First-principles data

At the GLLB-SC level, As4IKO6 in P6/mmm, hexagonal shows a computed minimum vertical band gap of 4.718 eV.

At the SOGGA11-X level, Rb3ClBr2 in P-3m1 shows a computed minimum vertical band gap of 6.775 eV.

At the HSE06 level, catangasite (Ca3Ga3O14Si2Ta) shows a computed minimum vertical band gap of 5.963 eV.

When Cs2LiYCl6 (Fm-3m) is measured, the band gap is 7.5 eV (estimate from optical spectroscopy). At the DD-r2SCANH level, elpasolite Cs2LiYCl6 in Fm-3m shows a computed minimum vertical band gap of 8.225 eV.